DFT results

crystal & symmetry & case & measured & functional & result \\
\hline
MgPtTe & F$\bar{4}$3m & - & - & r2SCAN+rVV10 & theoretical energy band gap 0.0 eV \\
ordered Hf$_{0.5}$Ti$_{0.5}$Se$_{2}$ & C2/m & two-dimensional crystal, 1-layer-thick film & - & PBE+D3(BJ) & cleavage energy E$_{cl}$ 0.5 J m⁻² \\
CaMnSi$_{2}$O$_{6}$ & C2 & - & - & r2SCAN+U & net spin moment 0.0 Bohr magnetons per atom \\
CoPO$_{3}$F & P6$_{3}$mc & double counting: following, kelvin: 600 & - & PBEsol+DMFT at 600 K, paramagnetic & paramagnetic DMFT band gap 5.7 eV; maximum single-axis long-lived local moment of the paramagnetic phase from DMFT 2.9 μB; maximum DMFT instantaneous local moment √⟨m_z²⟩ 2.91 μB \\
ScInN2 & I-42d & - & - & PET-OMat-S (machine-learned potential) & bulk modulus B$_{0}$ 125 GPa \\
LaPb3 & Pm-3m & at 2 GPa & - & PET-OMAD-S (machine-learned potential) & bulk modulus B$_{0}$ 54 GPa \\
YAlBr$_{6}$ & R3 & - & - & r²SCAN & net spin moment 0.0 Bohr magnetons per atom \\
CuCrS$_{2}$ (copper chromium disulfide) & R3m & - & - & r2SCAN+rVV10 & calculated density 4.62 g cm⁻³; energy above the lowest-energy combination of other phases 14 meV per atom; atomization energy per atom 4.28 eV atom⁻¹ \\
UO$_{2}$(SO$_{3}$) & P2$_{1}$/m & - & - & r²SCAN & calculated density 5.17 g cm⁻³; energy above the lowest-energy combination of other phases 88 meV per atom; atomization energy per atom 5.58 eV atom⁻¹ \\
Sr2O(CN2) & R-3m & - & - & r²SCAN & E$_{form}$ -1.6 eV atom⁻¹ \\
Li$_{2}$MgTl & Fm$\bar{3}$m & - & volume = 19.68 Å³/atom (diffraction) & r²SCAN & volume per atom 19 Å³ per atom \\
BaGaSnH & P3m1 & - & - & PBEsol & bulk modulus B$_{0}$ 42 GPa \\
C15 MgCu$_{2}$ & - & - & - & PBEsol & electron-phonon coupling strength λ 0.225; mean free path l$_{e}$ of conduction electrons at room temperature 19.31 nm \\
Y$_{3}$O$_{3}$ICl$_{2}$ & C2/m & - & - & r2SCAN+rVV10 & E$_{form}$ -3.3 eV atom⁻¹ \\
Ga$_{2}$AlP$_{2}$As & I$\bar{4}$m2 & - & - & LDA & min. optical phonon freq. at Γ (imag. as negative) 81.48 cm^-1 \\
MgAl$_{2}$ & P$\bar{3}$m1 & - & - & PBEsol & volume per atom 18 Å³ per atom \\